LDA run on Cd2HgZnS4 (P-4m2) finished: C13 = 64.68 GPa, C33 = 90.58 GPa, C44 = 29.52 GPa, νH = 0.369, longitudinal wave speed cL in a polycrystal = 4.191 km s⁻¹, transverse elastic wave velocity in the polycrystal = 1.910 km s⁻¹
HSE06 run on orthorhombic RbCdCrF6 (No. 74) finished: calculated VBM–CBM gap = 5.10 eV
r2SCAN+rVV10 run on a-Sb60S40 (remark: a learned potential made the glass; this method failed its lab check; its conductivities tend to be low) finished: 100 K thermal conductivity by the Allen-Feldman (AF) method = 0.153 W m⁻¹ K⁻¹, 150 K thermal conductivity by the Allen-Feldman (AF) method = 0.165 W m⁻¹ K⁻¹, 200 K thermal conductivity by the Allen-Feldman (AF) method = 0.171 W m⁻¹ K⁻¹, 250 K thermal conductivity by the Allen-Feldman (AF) method = 0.174 W m⁻¹ K⁻¹, 400 K thermal conductivity by the Allen-Feldman (AF) method = 0.178 W m⁻¹ K⁻¹, 500 K thermal conductivity by the Allen-Feldman (AF) method = 0.179 W m⁻¹ K⁻¹
HSE06+D3 run on AlB2-type ZrB2 finished: volume = 9.8 Å^3/atom; vs lab value: volume 10.18 Å³/atom (diffraction)
r²SCAN run on trigonal Cr2S3, at 300 K finished: κL = 14 W m⁻¹ K⁻¹, phonon thermal conductivity of the isotopically pure crystal = 14 W m⁻¹ K⁻¹, lattice thermal conductivity at a grain size of 100 nm = 7.4 W m⁻¹ K⁻¹, lattice thermal diffusivity αL = 6.5 mm²/s, CV per unit volume = 2.10 MJ/(m³ K), heat-capacity-weighted anharmonic linewidth-to-frequency ratio in percent = 0.54; vs lab value: Cr2S3 (phase not stated): thermal conductivity 2.43 W/(m K)
r2SCAN+D3(BJ) run on trigonal InGaBP3 (No. 156), -1% uniaxial strain along [0001] finished: volume = 18.9 Å^3/atom
r²SCAN run on Y3PdAg2In3 (P-62m) finished: mean Bader effective charge QB of Y = 1.67 e, mean Bader effective charge QB of Pd = -1.20 e, mean Bader effective charge QB of Ag = -1.41 e, mean Bader effective charge QB of In = -0.33 e
HSE06 run on trigonal LaRhTeO6 (No. 163) finished: electronic contribution to the dielectric constant = 4.17, n = 2.04, double refraction = 0.210, sub-gap reflectivity R = 0.117, electronic polarisability = 15.1 Å³ per formula unit
r²SCAN run on tetragonal Y6InAl (No. 123) finished: elastic shear modulus = 31.7 GPa, elastic modulus (E) = 78.3 GPa, Poisson ratio (ν) = 0.23, D_calc = 4.96 g/cm^3, B = 49.1 GPa, universal anisotropy index A^U = 0.08
r2SCAN+rVV10 run on tetragonal Cs2TlSn2Br7 (No. 139) finished: me* = 0.27 m_0
HSE06 run on monoclinic Cs3RhClF5 (No. 8) finished: D_calc = 3.631 g/cm^3, ⟨dNN⟩ = 2.306 Å, lattice constant a = 11.68 Å, unit-cell parameter b = 6.742 Å, c-axis lattice parameter = 7.443 Å, lattice parameter β (conventional cell) = 99.58 degrees
r2SCAN+rVV10 run on Sr2InSnN (P21/m) finished: density of states at the Fermi level with spin-orbit coupling = 0.04 per eV per atom